DFT results

CuCaSb (P6₃/mmc)
functional: PBEsol+D3
ΔHf: -0.69 eV/atom

TiOCl (titanium(III) oxychloride) (Pmmn)
functional: vdW-DF3-opt2
ΔHf: -2.54 eV/atom
measured: formation enthalpy = -180 kcal/mol (298 K)

Al₂Ca₃Ge₃O₁₂ (I4₁/acd)
functional: r2SCAN meta-GGA
ΔHf: -2.73 eV/atom

RuV₈Nb₃ (R3m)
functional: r2SCAN meta-GGA
ΔHf: -0.07 eV/atom

MnCrAsF (Pmmn)
functional: r²SCAN+rVV10
ΔHf: -1.21 eV/atom

GaInZnGeAs₄ (I4̄)
functional: HSE06 hybrid DFT
ΔHf: -0.30 eV/atom

AgAu₂RhMg₄ (R3̄m)
functional: r2SCAN meta-GGA
ΔHf: -0.50 eV/atom

AlWO₄ (I4₁/a)
functional: r2SCAN meta-GGA
ΔHf: -2.60 eV/atom

Mn₄Si₂B (I4/mmm)
functional: r2SCAN meta-GGA
ΔHf: -0.13 eV/atom

Au₁₄AgGe (Amm2)
functional: r2SCAN meta-GGA
ΔHf: 0.03 eV/atom

NpLiNaO₄ (Imma)
functional: r²SCAN+U
ΔHf: -2.63 eV/atom

AlZn₂AgTe₄ (I4̄2m)
functional: r²SCAN+rVV10
ΔHf: -0.46 eV/atom

GaIn₃As₄ (P4̄m2)
functional: WC
remark: doubtful: it includes the strain energy of another functional's geometry
ΔHf: -0.20 eV/atom

BSi₂As (I4̄2d)
functional: r2SCAN meta-GGA
ΔHf: -0.09 eV/atom

chalcopyrite CdSnP2 (I-42d)
functional: r2SCAN meta-GGA
ΔHf: -0.18 eV/atom
measured: formation enthalpy = -89.8 kJ/mol

TiZrSi₂ (Amm2)
functional: HSE06 hybrid DFT
ΔHf: -0.88 eV/atom

Co₃Mn₅ (Im3̄m)
functional: r2SCAN meta-GGA
ΔHf: -0.15 eV/atom

Ag3TeSe4 (Pm-3m), C2/m order with 50% unlike pairs
functional: DFT (PBEsol)
ΔHf: -0.05 eV/atom

Mo3Co2Cu3 (R32)
functional: r²SCAN-L
remark: doubtful: it includes the strain energy of another functional's geometry
ΔHf: 0.38 eV/atom

Hg2GaAl (C2/m)
functional: DFT-LDA
ΔHf: -0.13 eV/atom

C₁₁H₁₀Br₂O₃ (P2₁)
functional: r²SCAN+rVV10
ΔHf: -0.17 eV/atom

pseudowollastonite-type strontium metasilicate
functional: optB88-vdW
ΔHf: -3.24 eV/atom
measured: formation enthalpy = -1601 kJ/mol (298 K)

Sn₂ZnPbCl₈ (P1̄)
functional: r²SCAN+rVV10
ΔHf: -1.26 eV/atom

TlPbRbBr₆ (P312)
functional: DFT (PBEsol)
ΔHf: -1.04 eV/atom

Zn₂Mg₂STe₃ (R3m)
functional: PET-OMat-S (machine-learned potential)
ΔHf: -0.69 eV/atom

Ni₂GdAs₂ (I4/mmm)
functional: r2SCAN meta-GGA
ΔHf: -0.82 eV/atom

Tl₂HfBr₆ (thallium hafnium bromide) (R3̄)
functional: r²SCAN+rVV10
ΔHf: -1.36 eV/atom

BiCe₂N (P4/nmm)
functional: r2SCAN meta-GGA
ΔHf: -1.45 eV/atom

ZnMgLa₄ (P4/mmm)
functional: r2SCAN meta-GGA
ΔHf: -0.16 eV/atom

TaV₂TiC₄ (Pmm2)
functional: r2SCAN meta-GGA
ΔHf: -0.74 eV/atom

MgLi2SiS4 (P1)
functional: PET-MAD-S 1.6 (machine-learned potential)
ΔHf: -1.25 eV/atom

B11 AgTi
functional: optB86b-vdW
ΔHf: -0.07 eV/atom
measured: formation enthalpy = -3.199 kJ/mol (powder, direct synthesis calorimetry)